First-principles data

Compound & Symmetry & System & Theory & Result & experiment \\
\hline
Br5 Rb1 Sn2 & I4/mcm & using the r2SCAN-rVV10 relaxed structure & G0W0 from r2SCAN & calculated min. direct gap 4.17 eV & band gap = 3.08 eV (powder, diffuse reflectance) \\
Co2 Cr1 Rh1 & I-4m2 & - & r2SCAN & magnetization 0.24 T; spin polarisation at the Fermi level -57 % & - \\
Ag1 Cl5 S1 & Imma & - & HSE06 & calculated min. direct gap 1.98 eV; calculated band gap including spin-orbit coupling 1.78 eV & - \\
ScPt(110) [Pm-3m] covered by LuPd(110) [Pm-3m] & - & - & r2SCAN+rVV10 & interface separation energy 2.97 J/m2; shortest interatomic distance across the interface 2.88 Å; ΔΦ (film relative to the substrate) -0.0988 eV & - \\
F12 Th1 Zr2 & C2/m & conduction electrons & HSE06 with spin–orbit coupling & Seebeck coefficient S at T = 300 K and doping concentration 1e+18 cm⁻³ -632 μV/K; Seebeck coefficient S at T = 300 K and doping concentration 1e+19 cm⁻³ -434 μV/K; Seebeck coefficient S at T = 300 K and doping concentration 1e+20 cm⁻³ -240 μV/K; Seebeck coefficient S at T = 300 K and doping concentration 1e+21 cm⁻³ -67 μV/K & - \\
Au1 Nb1 Ni1 Ti1 & P4mm & - & r2SCAN & calculated E_gap 0.0 eV & - \\
Al2 Co1 Mn1 & P4/mmm & - & r2SCAN & ⟨q_Bader⟩(Mn) -0.64 e; ⟨q_Bader⟩(Co) -2.32 e; ⟨q_Bader⟩(Al) 1.48 e & - \\
Fm-3m CsF(100) on Fm-3m SrS(100) & - & - & r2SCAN+rVV10 with HSE06 band edges & ΔEv (film relative to the substrate) -3.91 eV; ΔEc (film relative to the substrate) 0.0180 eV & - \\